Simulation summary

Calculations on gamma-In2S3 [P-3m1] with r2SCAN+rVV10 yield a volume of 22.7 Å³ per atom. Experiment gives In2S3 (R-3c) a volume of 21.83 Å³/atom (diffraction).
With r2SCAN meta-GGA, we obtain for monoclinic SrIrO3 [C2/c] an electrons per atom (filled shells, Ir 5d) of 6.7, a band centre from the Fermi level (filled shells, Ir 5d) of -3.77 eV, an electrons per atom (filled shells, O 2p) of 5.0 and a band centre from the Fermi level (filled shells, O 2p) of -4.27 eV.
Calculations on monoclinic Hg2OsCl8 [C2/m] with r2SCAN+rVV10 yield a mean Bader charge (Hg) of 0.88 e, a mean Bader charge (Os) of 1.54 e and a mean Bader charge (Cl) of -0.41 e.
With HSE06+BSE, we obtain for monoclinic Sr2MoO5 [C2] a binding energy of the lowest direct exciton of 2.082 eV and an energy of the lowest bright exciton of 2.952 eV.
With r2SCAN+rVV10 with HSE06 band edges, we obtain for Va_Mo in trigonal MoSeS [P-3m1] (in the growth limit that most favours this defect) (remark: further charges may be stable) a formation energy with Fermi level at valence band top (charge +1) of 4.01 eV, a formation energy with Fermi level at valence band top (charge 0) of 4.05 eV, a formation energy with Fermi level at valence band top (charge -1) of 4.42 eV, a formation energy with Fermi level at valence band top (charge -2) of 5.24 eV and a formation energy with Fermi level at valence band top (charge -3) of 6.40 eV.
Calculations on tetragonal Rb2HfMoN4 [I-4] with r2SCAN meta-GGA yield an energy above hull of 8 meV/atom, a cohesive energy of 5.01 eV/atom, a density of 5.30 g/cm³ and a formation energy with spin-orbit coupling of -0.933 eV/atom.
With HSE06 + spin-orbit coupling, we obtain for conduction electrons in orthorhombic Y2TeS2 [Immm] a highest power factor over relaxation time (with a coefficient of at least 100 microvolt per K, 300 K) of 12 ×10¹⁰ W/(m K² s).
With r2SCAN+U, we obtain for rhombohedral BaSrCoWO6 [R3m] an electron density of states mass of 1.8 m_e, an effective density of conduction states at 300 K of 6.1e+19 per cm³, a distance to the next conduction band of its spin of 0.57 eV, a hole mass of 5.8 m_e, a hole density of states mass of 10 m_e and an effective density of valence states at 300 K of 7.9e+20 per cm³.
With r2SCAN+rVV10, we obtain for rhombohedral Y2PdTe [R-3m] a states at the Fermi level of 0.65 per eV per atom.
With r2SCAN meta-GGA, we obtain for h-ZrRuP a bulk modulus of 224 GPa.
With HSE06 hybrid DFT, we obtain for tetragonal TiSn2O4 [P42/mbc] a net magnetic moment of 0.00 μB per atom.
With r2SCAN meta-GGA, we obtain for CrRu [Cmmm] a formation energy of 0.14 eV per atom.